DFT results

crystal & space group & system & theory & remark & result & observed \\
\hline
C20H16Cd2N10O16 & P-1 & - & r²SCAN+rVV10 & - & energy above hull 388 meV/atom; cohesive energy 4.85 eV/atom; density 2.34 g/cm³ & - \\
Au$_6$CaMg & Pmm2 & - & DFT (r2SCAN) & - & quadrupole coupling size (Mg) 0.527 MHz; highest NQR line (Mg) 0.149 MHz & - \\
CuBC4N4 & P-43m & -1.2% biaxial strain in the (111) plane & DFT (PBEsol) & - & lowest optical phonon at the zone centre (negative if imaginary) 80.87 cm⁻¹; mean electronic relative permittivity 3.282; long-wavelength refractive index (mean over directions) 1.812; birefringence (extraordinary less ordinary index) 0.019 & - \\
ordered K$_{0.625}$Na$_{0.375}$Br & R$\bar{3}$m & - & r²SCAN+rVV10 & - & nearest neighbours (Na–Br) 3.04 Å; nearest neighbours (K–Br) 3.16 Å & - \\
ErP & Fm-3m & dilute Mn solute & DFT (r2SCAN) & it replaces Er; with a chemical potential of -3.69 eV for the replaced atom & heat of solution from its element 0.38 eV & - \\
ordered Cd$_{0.5}$Zn$_{0.5}$S(110) surface & Pmc2$_1$ & 10.2-Å-thick slab & DFT (r2SCAN) & - & surface ionization energy 6.16 eV & - \\
beta-gallia & C2/m & Ca at the Ga position ($\mathrm{Ca_{Ga}}$) & hybrid DFT (HSE06) & - & net spin moment (charge +1) 2 μB; net spin moment (charge 0) 1 μB; net spin moment (charge -1) 0 μB & - \\
HfSn(111) surface & P2$_1$3 & terminated by a half layer of Sn over Hf and, on the other side, terminated by a half layer of Sn over 3 Hf & DFT (r2SCAN) & - & mean surface energy 1.42 J/m²; mean tensile surface stress averaged over directions 1.5 N/m & - \\
hilgardite-4M (Ca$_2$B$_5$O$_9$Cl·H$_2$O) & - & - & DFT (r2SCAN) & - & energy above hull 0.0 meV/atom; cohesive energy 6.05 eV/atom; density 2.70 g/cm³ & density 2.69 g/cm³ (hilgardite-4M, from cell, X-ray) \\
Hf$_3$N$_2$O$_3$ & Cm & N-site vacancy ($\mathrm{V_{N}}$), site 2a: 0.16 0 0.51 & r²SCAN with HSE06 band edges & further charges may be stable & transition level above valence band (0/-1) 3.90 eV; transition level below conduction band (0/-1) 0.53 eV; transition level above valence band (-1/-2) 4.21 eV; transition level below conduction band (-1/-2) 0.22 eV & - \\
Mn$_{11}$Pd$_{21}$ & P4/mmm & - & DFT (r2SCAN) & - & share of the positive part of the expansion at 300 K that modes with a negative Grüneisen parameter cancel, by r2SCAN 0.00 %; mean linear thermal expansion at 300 K in the full quasi-harmonic approximation by r2SCAN 14.6 10⁻⁶/K & - \\
PbS$_2$Ta & P6$_3$/mmc & - & DFT (r2SCAN) & metallic, and in good metals electrons carry most of the heat & bulk over shear modulus 2.75; longitudinal sound speed 3.67 km/s; transverse sound speed 1.82 km/s; mean sound speed 2.04 km/s; Debye temperature 217 K; minimum lattice thermal conductivity 0.52 W/(m K) & Debye temperature 120 K (single crystal, calorimetric, low-temperature heat capacity) \\
CaGa$_2$P$_4$Si & I$\bar{4}$2m & - & DFT (PBEsol) & - & electron effective mass 0.11 m_e & - \\
AlSbSeZn & R3m & - & DFT (PBEsol) & - & shear modulus (Hill average) 27.53 GPa; Young's modulus (Hill average) 70.76 GPa; elastic constant C11 94.40 GPa; elastic constant C12 35.03 GPa; elastic constant C13 31.75 GPa; elastic constant C33 108.2 GPa & - \\
Au$_4$Ba$_2$BiSb$_3$ & P$\bar{4}$m2 & - & r²SCAN+rVV10 & - & nearest neighbours (Au–Sb) 2.68 Å; nearest neighbours (Au–Bi) 2.89 Å; nearest neighbours (Ba–Au) 3.59 Å & - \\
CrMgN$_4$Zn$_2$ & Pmn2$_1$ & - & DFT (r2SCAN) & - & spontaneous polarisation 136 μC/cm²; switching barrier upper bound 242 meV/atom; polar well depth upper bound 242 meV/atom; ideal switching field upper bound 42.6 MV/cm; non-polar reference's energy above the crystal 242 meV/atom & - \\